{"formula": "NbPdPt₂", "sg": "Pmmn", "xc": "DFT-r2SCAN", "magnitude of e²qQ/h at the Pd site [MHz]": 125, "position of the highest-frequency peak in the palladium NQR spectrum [MHz]": 36.8}
{"formula": "K4PbPu3O12", "sg": "R-3", "xc": "r2SCAN+U", "main component Vzz of the EFG tensor at Pb [×10²¹ V/m²]": 0.80, "ηQ(Pb)": 0.79}
{"formula": "ScTiFe₄", "sg": "F4̄3m", "xc": "LDA+SOC", "remark": "doubtful", "magnetic moment per atom [μ_B/atom]": 0.92}
{"formula": "SrMg₂N₂(001) surface", "sg": "Pnma", "xc": "RPBE", "H adsorption energy (RPBE) [eV]": -1.08}
{"formula": "ZrSiSe contact to 1L-arsenene", "xc": "r2SCAN+rVV10 with HSE06 band edges", "remark": "this method failed a lab check: a barrier's change between two contacts, against spectra", "ΦBn [eV]": 1.36, "ΦBp [eV]": 0.746}
{"formula": "Pt7Ag4", "sg": "C2/m", "xc": "DFT-r2SCAN", "width of the photon-energy range with hyperbolic dispersion [eV]": 0.00, "absorptive part ε2 of the interband dielectric function averaged from 800 to 2500 nm": 67}
{"formula": "LaPdSi", "sg": "P63/mmc", "case": "(11-20) surface, 6.3 Å film", "xc": "DFT-r2SCAN", "near-Fermi-level density of states (DOS, window half-width ≈ 0.2 eV) [states/eV per atom]": 0.986}
{"formula": "Cs₂NaCrBr₆", "sg": "P3̄m1", "xc": "r2SCAN+U+rVV10", "highest spin moment in any atom-centred sphere [μ_B]": 2.93}
{"formula": "dysprosium titanate (Dy₂Ti₂O₇)", "sg": "Fd3̄m", "measured": "electronic permittivity 5 (parameter of oscillator fit to infrared reflectivity)", "xc": "DFT-r2SCAN", "phonon frequency ω of the mode with the highest Raman intensity [cm⁻¹]": 313, "percent area of the most intense Raman band": 62, "Raman efficiency dS/dΩ of the most intense line [×10⁻⁹ per cm per sr]": 630, "total Raman efficiency S_tot [×10⁻⁹ per cm per sr]": 1000, "average ion-clamped dielectric constant": 5.42}
{"formula": "LaMnSi", "sg": "P4/nmm", "xc": "r2SCAN+SOC", "MAE/V [MJ/m³]": 0.95, "magnetic anisotropy energy (MAE) [meV per magnetic atom]": 0.40}
{"formula": "KSnAs", "sg": "P6₃mc", "case": "for T = 300 K", "xc": "r2SCAN+rVV10", "ω at 50% κph accumulation (100 nm grains) [cm⁻¹]": 51, "ω at 90% κph accumulation (100 nm grains) [cm⁻¹]": 104}
{"formula": "Ca₅Mg₄In", "sg": "P4/mmm", "xc": "DFT-r2SCAN", "interband part of Im ε(ω) at a photon energy of 0.5 eV": 34, "interband part of Im ε(ω) at a photon energy of 0.75 eV": 10, "interband part of Im ε(ω) at a photon energy of 1 eV": 6.2, "interband part of Im ε(ω) at a photon energy of 1.25 eV": 9.3, "interband part of Im ε(ω) at a photon energy of 1.5 eV": 12, "interband part of Im ε(ω) at a photon energy of 2 eV": 9.4}
{"formula": "TlIn₂TiBr₆", "sg": "P1̄", "xc": "DFT-HSE06", "calculated min. direct gap [eV]": 2.21, "calculated electronic band gap Eg with SOC included [eV]": 2.10}
{"formula": "strontium gallate (SrGa₂O₄)", "sg": "P2₁/c", "case": "neutral oxygen vacancy, 4e site (0.26, 0.59, 0.54), under O-rich conditions", "xc": "DFT-r2SCAN", "unrelaxed defect formation energy [eV]": 4.86, "change in total magnetization [μ_B]": 0.0}
{"formula": "Al2O3", "sg": "Cmc21", "xc": "DFT-r2SCAN", "valence-band separation Ev1 − Ev2 [eV]": 0.00}
{"formula": "MgSeF", "sg": "C2/m", "xc": "DFT-HSE06", "atomic volume [Å³ per atom]": 19.5}
{"formula": "Zr₃TiC₂Ge₂", "sg": "P3m1", "xc": "PBEsol+DMFT", "calculated VBM–CBM gap [eV]": 0.00}
{"formula": "BeMg3Se2Te2", "sg": "Pmm2", "xc": "DFT-PBEsol", "min. optical phonon freq. at Γ (imag. as negative) [cm⁻¹]": 36.02, "⟨ε∞⟩": 5.713, "mean long-wavelength refractive index": 2.390}
{"formula": "hcp cobalt", "case": "-2.4% uniaxial strain parallel to [11̄00]", "measured": "unstrained Co (hexagonal, P63/mmc): saturation moment per atom 1.715 μB (near 0 K)", "xc": "TM", "magnetic moment per atom [μ_B/atom]": 1.61}
{"formula": "gallium bismuthide (GaBi)", "sg": "I4/m", "xc": "PET-OMAD-S (machine-learned potential)", "atomic volume [Å³ per atom]": 25.3}
{"formula": "LiAg₂Cl₆", "sg": "P2₁/c", "xc": "r2SCAN+rVV10", "main component Vzz of the EFG tensor at Li [×10²¹ V/m²]": 0.17, "ηQ(Li)": 0.16, "magnitude of e²qQ/h at the Li site [MHz]": 0.164, "position of the highest-frequency peak in the lithium NQR spectrum [MHz]": 0.082, "main component Vzz of the EFG tensor at Ag [×10²¹ V/m²]": -9.27, "ηQ(Ag)": 0.09}
{"formula": "Ru₂AlSi", "sg": "P4/mmm", "xc": "DFT-r2SCAN", "interband part of Im ε(ω) at a photon energy of 3 eV": 13, "interband part of Im ε(ω) at a photon energy of 5 eV": 7.4}
{"formula": "Ba₄AgAuO₆", "sg": "Cmcm", "case": "oxygen vacancy, 8f site at (0, 0.27, 0.61)", "xc": "r2SCAN with HSE06 band edges", "remark": "further charges may be stable", "zero-phonon line energy E_ZPL for capture of an electron by the defect with charge +1 [eV]": 1.98, "relaxation energy for electron capture in charge state +1 [eV]": 0.41, "average phonon energy ⟨ħω⟩ for electron trapping at a defect of charge +1 [meV]": 36, "lower bound on the HR factor for electron capture at charge +1": 11.2, "classical ΔEb for nonradiative electron capture at charge +1 [eV]": 1.52, "emission peak energy for radiative electron capture in charge state +1 [eV]": 1.57}
{"formula": "TiSnPtS6", "sg": "P3m1", "case": "+1.8% shear strain between [1-100] and [11-20]", "xc": "PET-MAD-S 1.6+D3(BJ) (machine-learned potential)", "remark": "without LO-TO splitting", "top zone-centre optical mode [cm⁻¹]": 384}